DFT results

* orthorhombic Ru-Al compound RuAl₆ (Cmcm, no. 63), Pd_Al defect (site 3 of 3), 1-in-24 replacement: r2SCAN cell parameter a 7.556 Å, length of lattice vector b 6.521 Å, cell parameter along the c axis 8.802 Å, mean distance between the dopant and its 11 nearest neighbours 2.800 Å, relative change in mean atomic volume -0.012 %
* tetragonal V-Pd compound V₅Pd (P4/mmm, no. 123), +1.6% (001) biaxial strain: r2SCAN cell parameter a 3.049 Å, cell parameter along the c axis 8.888 Å, crystallographic density D_x 7.256 g/cm³, mean distance to the closest neighbouring atom 2.579 Å, minimum distance from V to its nearest neighbors 2.541 Å, maximum distance from V to its first-shell neighbors 3.049 Å
* orthorhombic In₂GaAsSb₂ (Imm2, no. 44): r2SCAN cell parameter a 4.416 Å, length of lattice vector b 13.33 Å, cell parameter along the c axis 6.262 Å, crystallographic density D_x 5.567 g/cm³, mean distance to the closest neighbouring atom 2.622 Å
* hexagonal Mn-Ni-Zn compound MnNi₆Zn (P-6m2, no. 187), under uniaxial strain of -3.6% in the [1-100] direction: r2SCAN cell parameter a 4.925 Å, cell parameter along the c axis 4.092 Å, crystallographic density D_x 8.882 g/cm³, mean distance to the closest neighbouring atom 2.440 Å, minimum distance from Ni to its nearest neighbors 2.422 Å, maximum distance from Ni to its first-shell neighbors 2.654 Å
* orthorhombic beryllium aluminum oxide (BeAl₂O₄) (Pnma, no. 62): BLYP cell parameter a 9.563 Å, length of lattice vector b 5.562 Å, cell parameter along the c axis 4.483 Å; vs measured: a = 9.402, b = 5.475, c = 4.426 Å (diffraction, on the paper's own axes)
* orthorhombic CuSO₄ (Pnma, no. 62): revPBE (remark: it relaxed far from the starting structure) cell parameter a 8.196 Å, length of lattice vector b 7.190 Å, cell parameter along the c axis 5.425 Å; vs measured: a = 8.409, b = 6.709, c = 4.833 Å (crystal structure refinement, on the paper's own axes)
* Rh5InAl4 (P4/mmm): r2SCAN cell parameter a 2.972 Å, cell parameter along the c axis 15.71 Å, crystallographic density D_x 8.824 g/cm³, mean distance to the closest neighbouring atom 2.583 Å
* α-Ta₅Si₃: PBEsol cell parameter a 6.503 Å, cell parameter along the c axis 11.820 Å; vs measured: a = 6.503, c = 11.849 Å (tetragonal, second form)
* monoclinic sodium gold selenide (NaAuSe₂) (C2/m, no. 12): PBEsol cell parameter a 9.533 Å, length of lattice vector b 3.784 Å, cell parameter along the c axis 6.864 Å, crystallographic density D_x 6.081 g/cm³, mean distance to the closest neighbouring atom 2.615 Å, interaxial angle β in the conventional cell 123.5 deg
* SrIn2O4 (Pnma): AM05 cell parameter a 9.833 Å, length of lattice vector b 3.277 Å, cell parameter along the c axis 11.524 Å; vs measured: a = 9.809, b = 3.265, c = 11.449 Å (diffraction, on the paper's own axes)
* rhombohedral InGaPAs (R3m, no. 160), -4.5% (0001) biaxial strain: HSE06 cell parameter a 3.907 Å, cell parameter along the c axis 41.23 Å, crystallographic density D_x 5.308 g/cm³, mean distance to the closest neighbouring atom 2.420 Å, minimum distance from Ga to its nearest neighbors 2.355 Å, maximum distance from Ga to its first-shell neighbors 2.432 Å
* triclinic S₄O₁₅I₂ (P1, no. 1): r²SCAN+D3(BJ) cell parameter a 5.360 Å, length of lattice vector b 6.719 Å, cell parameter along the c axis 9.016 Å
* trigonal barium iron tin oxide (Ba₃FeSn₂O₉) (P-3m1, no. 164): r2SCAN cell parameter a 5.760 Å, cell parameter along the c axis 7.068 Å, crystallographic density D_x 6.943 g/cm³, mean distance to the closest neighbouring atom 2.177 Å, minimum distance from Fe to its nearest neighbors 1.974 Å, maximum distance from Fe to its first-shell neighbors 1.974 Å
* Mo6AlSi (P4/mmm): r2SCAN cell parameter a 3.840 Å, cell parameter along the c axis 8.208 Å, crystallographic density D_x 8.655 g/cm³, mean distance to the closest neighbouring atom 2.715 Å